Simulation summary

r2SCAN+rVV10 predicts that silver iodide (AgI) (space group P6₃cm) has a density ρ of 5.95 g/cc and a cohesion energy of 2.55 eV/atom. In experiments on AgI (phase not stated), the cohesive energy is 109 kcal/mol. In experiments on AgI (α, hexagonal, P63mc), the density is 5.683 g/cm³ (293 K).
PBEsol gives antiperovskite La3InN (space group Pm-3m) a ρ(300 K) of 33.3 uOhm cm.
PBE gives Zr2Ta3Os3Ir2 (space group Immm) a mean atomic volume of 17.3 Å3/atom.
r2SCAN, from the optical spectrum predicts that ZrMoP (space group P6̄2m) has a free-carrier plasma energy of 2.41 eV.
PBE predicts that CaHfN₂ (space group R3̄m) has an enthalpy of formation of -1.55 eV/atom.
PBEsol predicts that Cs4ZnCl6 (space group Im-3m) (at 4.5 GPa) has a static k value of 5.4.
r2SCAN+rVV10 gives rhombohedral K₂LiAlF₆ a static k value of 6.2.
LDA predicts that AgHgAsTe₃ (space group Cc) (compare: mixture) has a LDA equilibrium volume of 26.55 Å3/atom and an E_f (LDA) of -0.016 eV/atom.
r²SCAN predicts that RbSc2F7 (space group Cmmm) has a rubidium p-band centre (occupied states only) of -6.31 eV.
r2SCAN+rVV10 gives Li₄Ca₃V₂N₆ (space group C2/m) a total magnetic moment per atom of 0.00 μ_B/atom.
PBE gives MnSnF6 (space group R-3) a density ρ of 3.66 g/cc, an energy above the convex hull of competing phases of -20 meV/atom and a cohesion energy of 4.20 eV/atom. Experiment gives it a density of 3.98 g/cm³ (LiSbF6 type, pycnometry).
r2SCAN+rVV10 gives LaSn₂IBr₆ (space group P2₁) a total magnetic moment per atom of 0.00 μ_B/atom.
PBEsol gives TiV₃MoAs₄ (space group Cm) a total magnetic moment per atom of 0.00 μ_B/atom.
r2SCAN+rVV10 gives K2Pt5Br12 (space group P-1) a total magnetic moment per atom of 0.00 μ_B/atom.
r2SCAN+rVV10 gives Pb₄Se₃Cl₂ (space group P3̄m1) an electron density-of-states effective mass of 0.37 mₑ, a m*_e along the lightest axis of 0.19 mₑ, an effective electron mass m_n* in the direction of largest mass of 2.42 mₑ, an energy separation to the next conduction band at the CBM of 0.90 eV, a hole DOS mass of 0.65 mₑ and an effective hole mass m_h* along the direction of smallest mass of 0.38 mₑ.
PBEsol gives LaAl (space group Cmcm) an enthalpy of formation of -0.31 eV/atom.
PBEsol predicts that ordered CdTe₀.₅Se₀.₅ (space group Cm) has a mean atomic volume of 31.1 Å3/atom.
r²SCAN predicts that ordered Rb₀.₄Na₀.₆N₃ (space group C2/m) has a mean atomic volume of 16.9 Å3/atom.
PBEsol predicts that fluorite-type PtGa2 (space group Fm-3m) has a unit cell dimension a of 5.922 Å, a density ρ of 10.70 g/cc, a mean NN distance of 2.564 Å, a d_min(Pt–first shell) of 2.564 Å and a longest Pt bond length in the first coordination shell of 2.564 Å. Measurements on it find a = 5.923 Å (cubic).
r²SCAN predicts that Co3Pt (space group I4/mmm) has a density ρ of 12.71 g/cc, an energy above the convex hull of competing phases of 45 meV/atom, a cohesion energy of 5.04 eV/atom and a density of states at the Fermi level of 0.86 per eV per atom.
r2SCAN+U+rVV10 predicts that Cs2HgCrCl6 (space group I4/mmm) has an enthalpy of formation of -1.63 eV/atom.
a fit to the RPA's screening (on r2SCAN's bands) predicts that rock-salt strontium telluride (space group Fm3̄m) has a screening wave vector of 1.15 Å⁻¹.
r²SCAN gives LiMg (space group P6̄m2) a density of states within about 0.2 eV of the Fermi energy of 0.447 states/eV per atom.
r2SCAN+D4 gives S₂O₂Cl₅ (space group R3) a density ρ of 2.07 g/cc and an energy above the convex hull of competing phases of 144 meV/atom.
r2SCAN+rVV10 gives potassium trichloride (KCl₃) (space group Pa3̄) a mean atomic volume of 28.0 Å3/atom.
r²SCAN gives Lu₃Mg₂ZnGa₃ (space group Amm2) a total magnetic moment per atom of 0.00 μ_B/atom.
a calculation of masses (PBEsol's bands fitted to HSE06's, with spin-orbit coupling) predicts that Sr₃SnSeS₃ (space group Cm) (carriers: both) has a smallest principal electron effective mass (HSE06) of 0.09 mₑ, a HSE06 conduction-band effective mass in the heavy-mass direction of 24.39 mₑ, an n-type DOS effective mass m_d* at the HSE06 level of 0.82 mₑ, an assured HSE06 electron DOS effective mass of 0.54 mₑ, a HSE06 conduction-band complexity factor of 6.6 and an assured HSE06 conduction-band complexity factor of 3.7.
rev-vdW-DF2 gives boron nitride (BN) (space group Fmm2) a lowest zone-center optical phonon frequency (negative if imaginary) of 743.2 cm^-1.
r2SCAN+rVV10 gives ReIrSi2 (space group P21) a bulk modulus B of 213 GPa.
PBE predicts that Bi (space group Im-3m) has a mean atomic volume of 31.6 Å3/atom. In experiments on Bi (R-3m), the volume is 35.38 Å³/atom (diffraction).
r2SCAN+rVV10 predicts that K2Te3 (space group Imma) has a density ρ of 3.96 g/cc, an energy above the convex hull of competing phases of 84 meV/atom and a cohesion energy of 2.65 eV/atom.
r2SCAN+rVV10 predicts that perovskite scandium chromite has a largest atomic magnetic moment of 2.31 Bohr magnetons, a J_s of 0.00 T and an energy advantage of parallel spin alignment over the best alternative arrangement of -23 meV per magnetic atom. In the lab, it shows an ordered moment of 2.7 μB (for Cr, 1.5 K, neutron powder diffraction).